Cs2Sr2IrO6 (C2/m) by r2SCAN → electron effective mass for density of states calculations 9.7 mₑ, effective DOS Nc (T = 300 K) 7.6e+20 per cm³, separation between the lowest conduction band and the next one of the same spin 0.00 eV, effective mass of a hole (m*h) 6.9 mₑ, hole density-of-states effective mass 13 mₑ, 300 K effective density of valence-band states NV 1.2e+21 per cm³
Al2GaAs2Sb (I-4m2, No. 119) by LDA → average volume per atom 24.2 Å³ per atom
Zr4CN (I-4m2, No. 119) by MACE-MPA-0 (machine-learned potential) → average volume per atom 16.7 Å³ per atom
amorphous Y40O60, oxygen-site sulfur by HSE06 (remark: this method failed its lab check; a learned potential made the glass) → standard deviation of the (+2/+1) charge transition level above the VBM across sites 0.40 eV, standard deviation of the (+1/0) charge transition level above the VBM across sites 0.32 eV, standard deviation of the (+2/0) charge transition level above the VBM across sites 0.23 eV
EuCa6 (R-3) by PBEsol → mean density of states in a window of roughly ±0.2 eV centred on EF 1.387 states/eV per atom, spin polarization around the Fermi energy 9.68 %, highest spin magnetic moment among all atomic sites 7.122 μB
C39H31NO4S (P1) by r2SCAN+rVV10 → m* of holes at 4° from the a-axis 45 mₑ
tetragonal AlInAs2(100) [zincblende (110)] with a tetragonal Cs2HgO2(001) overlayer by r2SCAN+rVV10 with HSE06 band edges → valence-band edge of Cs2HgO2 above that of AlInAs2 0.47 eV, conduction-band edge of Cs2HgO2 above that of AlInAs2 2.48 eV
Ni5MoSi6 (P4mm, No. 99) by r2SCAN → average volume per atom 11.9 Å³ per atom
Bi2CdO2Se2 (P42/nmc) by r2SCAN → average Bader charge of Bi 1.78 e, average Bader charge of Cd 0.79 e, average Bader charge of O -1.24 e, average Bader charge of Se -0.94 e
BiNi4La2Sb3 (P-4m2, No. 115) by r2SCAN → EFG Vzz (La) 2.43 ×10²¹ V/m², La-site field-gradient asymmetry parameter 0.31, magnitude of the La quadrupole coupling constant 12.1 MHz, highest zero-field quadrupole resonance frequency of the La nuclei 2.57 MHz, EFG Vzz (Bi) -48.8 ×10²¹ V/m², Bi-site field-gradient asymmetry parameter 0.00
GeV4Se8 (I-4m2), neutral Ge vacancy, Ge-rich by r2SCAN → energy of formation with atoms fixed at their unrelaxed positions 1.19 eV, Δμ_tot -2.4 μB
Ag7Pd2Ca3 (R-3m, No. 166) by r2SCAN → spectral reflectance R(λ) at 450 nm 51 %, spectral reflectance R(λ) at 550 nm 55 %, spectral reflectance R(λ) at 633 nm 70 %, spectral reflectance R(λ) at 650 nm 73 %
BaZn(CN2)2 (Pbca) by r2SCAN → average volume per atom 15.3 Å³ per atom [experiment: volume 15.48 Å³/atom (293 K, diffraction)]
AgK3Ge4 (Pmmn, No. 59) by r2SCAN shifted to the HSE06 gap → static index of refraction (electronic only) 2.95, ε_inf 8.70, refractive index at 589 nm 4.06, Δn (long-wavelength limit) 0.582, birefringence value (Δn) at λ = 589 nm 1.408, photon energy hν at the 1 per micron onset of direct absorption 1.84 eV
Ca2NiIr3 (R-3m) by r2SCAN → ρλ along the worst axis 26.0 ×10⁻¹⁶ Ω m², degree of spin polarization of the current 10 %
Zn4WHf (F-43m, No. 216) by r2SCAN → average Bader charge of Hf 1.46 e, average Bader charge of W -0.35 e, average Bader charge of Zn -0.28 e